First-principles data

[r2SCAN+rVV10 with HSE06 band edges] Ba2TiS4 in P21/m, F on S's site, site 4f at -0.01 0.01 0.72, in the growth that favours it most (remark: further charges may be stable): defect formation energy ΔHD,q (q = +1, EF = EV) = -0.76 eV, defect formation energy ΔHD,q (q = 0, EF = EV) = 1.49 eV
[MACE-MPA-0 (machine-learned potential)] trigonal Ga2AlBSb4 in P3m1, (0001) in-plane biaxial strain of +2%, no out-of-plane cell relaxation (remark: without LO-TO splitting): highest Γ-point phonon frequency = 436 cm^-1
[rVV10] rhombohedral MgY2Se4 in R-3m: lowest zone-centre optic mode frequency (negative when imaginary) = 19.59 cm^-1
[r²SCAN] Cu2Cd0.5Mn0.5GeS4 in Pmn21, random substitutional alloy: average volume per atom = 19.4 Å3/atom
[r2SCAN with HSE06 band edges] Nb2AlC/InGaAs2(001) interface (remark: this method failed its lab check): n-type barrier height = -0.23 eV, p-type barrier height = 0.75 eV
[PET-OMat-S (machine-learned potential)] trigonal GaAlBAs3 in P3m1: elastic modulus C44 = 41.47 GPa, Poisson's ratio from the Hill-averaged bulk and shear moduli = 0.247, Vickers hardness (empirical model) = 6.917 GPa, polycrystalline longitudinal sound velocity = 5.500 km s⁻¹, transverse elastic wave velocity in the polycrystal = 3.187 km s⁻¹, elastic-constant Debye temperature TD = 385.4 K
[r2SCAN+rVV10 with HSE06 band edges] rhombohedral CdAlSbTe in R3m, promethium at the cadmium position, at the chemical potential limit most favorable to the defect (remark: further charges may be stable): defect formation energy ΔHD,q (q = +1, EF = EV) = 1.05 eV, defect formation energy ΔHD,q (q = 0, EF = EV) = 2.68 eV, defect formation energy ΔHD,q (q = -1, EF = EV) = 4.28 eV, defect formation energy ΔHD,q (q = -2, EF = EV) = 6.63 eV, defect formation energy ΔHD,q (q = -3, EF = EV) = 8.54 eV
[r²SCAN] orthorhombic W2MoAl in Ama2: g(EF) = 0.43 per eV per atom
[r²SCAN] tetragonal YAg2Ga2 in I4/mmm: absorption cross section per particle volume (C_abs/V) for a small sphere immersed in water, 400 to 700 nm = 27 μm²/μm³, absorption cross section per particle volume (C_abs/V) for a small sphere immersed in water, 700 to 1350 nm = 5.1 μm²/μm³
[r2SCAN+rVV10] monoclinic BaC2O4·2H2O in P21/c: single-crystal elastic constant C11 = 66.0 GPa, single-crystal elastic constant C12 = 30.4 GPa, single-crystal elastic constant C13 = 30.8 GPa, single-crystal elastic constant C22 = 98.2 GPa, single-crystal elastic constant C23 = 29.6 GPa, single-crystal elastic constant C33 = 57.6 GPa
[r²SCAN] rhombohedral Ba7Ti2Nb4O21 in R-3m: n(O 2p) per atom summed over filled states = 5.0, VBM-referenced center of mass of the occupied O 2p partial DOS = -1.83 eV
[r2SCAN with HSE06 band edges] monoclinic BaSn2O3 in C2/c, potassium at the barium position, at the chemical potential limit most favorable to the defect: defect formation energy ΔHD,q (q = 0, EF = EV) = 0.71 eV, defect formation energy ΔHD,q (q = -1, EF = EV) = 0.75 eV
[r²SCAN] CrNi5Rh2 in Pbam: n(Cr 3d) per atom summed over filled states = 5.0, barycentre of the filled part of the Cr 3d band referenced to the Fermi energy = -2.64 eV, n(Ni 3d) per atom summed over filled states = 8.8, barycentre of the filled part of the Ni 3d band referenced to the Fermi energy = -2.29 eV, n(Rh 4d) per atom summed over filled states = 8.4, barycentre of the filled part of the Rh 4d band referenced to the Fermi energy = -3.16 eV
[r²SCAN] orthorhombic YZnInS3 in Cmcm: effective mass of electrons along the crystallographic a axis = 0.57 m0, b-axis electron effective mass = 0.90 m0, effective electron mass in the c direction = 1.1 m0
[r2SCAN+rVV10] trigonal La2O3(01-11)/GeSb2Te4(0001): work of separation = 0.37 J m-2, minimum interfacial distance = 3.10 angstrom, interface dipole = -0.29 eV
[r2SCAN+U] monoclinic Cs3UF6 in C2/m: E_form = -3.33 eV atom⁻¹
[r²SCAN] (110)-oriented orthorhombic ZnCoPdO4 surface in Imma, outermost layer CoPdO4, subsurface Zn, from the bulk band edges: surface EA = 5.56 eV
[r2SCAN+rVV10] monoclinic W2Te3Se in Pm, temp. 600 K (remark: metallic, and in good metals electrons carry most of the heat; the lattice part leaves out scattering by electrons, so may be too high): a-axis phonon thermal conductivity κph = 6.8 W m-1 K-1, lattice thermal conductivity along the b axis = 4.6 W m-1 K-1, lattice part of the thermal conductivity along c = 0.44 W m-1 K-1
[HSE] tetragonal LaFe2Ge2 in I4/mmm: DOS near EF (about ±0.2 eV) = 0.310 states/eV per atom
[r2SCAN+rVV10] monoclinic FrAgCl4 in C2/c: calculated VBM–CBM gap = 1.22 eV
[r2SCAN with spin–orbit coupling] TmMgGa in P-62m, holes (remark: The undoped crystal's own electrons and holes change the coefficient by 10 μV/K or more up to 10²⁰ per cm³ at 300 K, up to 10²¹ at 600 K and up to 10²¹ at 900 K, and the second set's often at heavier doping and lower temperature too. Those values, of which some even have their sign reversed, hang on the overlap, and on giving electrons and holes the same relaxation time. r2SCAN can close a real gap. In the DFT code and without spin-orbit coupling, HSE06 gives these bands no gap): thermopower at 900 K for a doping level of 1e+18 cm⁻³ = -38 μV/K, thermopower at 900 K for a doping level of 1e+19 cm⁻³ = -38 μV/K, thermopower at 900 K for a doping level of 1e+20 cm⁻³ = -34 μV/K, thermopower at 900 K for a doping level of 1e+21 cm⁻³ = 27 μV/K
[GGA-PBEsol] BaHfAs2O8 in C2/m: Hill-averaged shear modulus GH = 32.18 GPa, modulus of elasticity (Hill average) = 79.80 GPa, Poisson's ratio from the Hill-averaged bulk and shear moduli = 0.240, polycrystalline longitudinal sound velocity = 4.252 km s⁻¹, transverse elastic wave velocity in the polycrystal = 2.487 km s⁻¹
[HSE] CuAu-I ordered InGaAs2 in P-4m2, vacancy–beryllium defect pair (v(Ga)–Be(Ga)), ordered alloy structure (remark: Be_Ga–v_Ga(0) can rearrange into a lower defect; the host may rearrange around Be_Ga–v_Ga(0); Be_Ga–v_Ga can rearrange into a lower defect; v_Ga can rearrange into a lower defect): binding energy Eb for Be(Ga) (q = -1) + v(Ga) (q = -1) + 2 h⁺ -> (Be(Ga)–v(Ga)) (q = 0) (positive = bound) = 0.28 eV
[r²SCAN] SnP2O7 in P21/c: mean net atomic charge of Sn from Bader analysis = 2.79 e, mean net atomic charge of P from Bader analysis = 3.92 e, mean net atomic charge of O from Bader analysis = -1.52 e
[r2SCAN+U, with HSE06's ε∞] orthorhombic Rb2VO3 in Cmcm: highest zone-centre vibrational frequency including the LO shift = 871 cm^-1, greatest of the three principal refractive indices = 1.89
[r2SCAN with HSE06 band edges] AgZnPO4 in P21/c, Zn on Ag's site, in the growth that favours it most (remark: further charges may be stable): defect formation energy ΔHD,q (q = +1, EF = EV) = -0.75 eV, defect formation energy ΔHD,q (q = -1, EF = EV) = 5.90 eV
[r2SCAN+U+rVV10] trigonal TlVAsI6 in P312: electron effective mass = 0.77 m0
[r2SCAN+rVV10] W(111)/single-layer WSi2N4: unrelaxed W_sep = 0.483 J m-2, out-of-plane spacing between the 2D layer and the electrode = 2.89 angstrom, work function Φ of the contact = 4.34 eV, change in E_vac after adding the 2D layer = -1.03 eV
[r²SCAN] rhombohedral SbAl4PAs4 in R3m: average volume per atom = 24.2 Å3/atom
[HSE] CdGeAs2 in I-42d: calculated bandgap including spin-orbit coupling = 0.46 eV [experiment: band gap 0.57 eV]
[r2SCAN with HSE06 band edges] monoclinic Ba2GeO4 in P21/c, iron at the germanium position (remark: further charges may be stable): trap level Et − Ev (-/2-) = 5.31 eV, trap depth Ec − Et (-/2-) = 0.52 eV
[r²SCAN] hexagonal Sc3Pt2Sn3 in P-62m: ħω_p (intraband, unscreened) = 4.44 eV, lowest principal unscreened plasma frequency = 3.49 eV, first (lowest) plasmon energy = 13.08 eV, −Re(ε)/Im(ε) at a wavelength of 633 nm = 0.01, solar absorptance of an opaque sample = 38 %, visible light transmittance of a 10 nm film = 22 %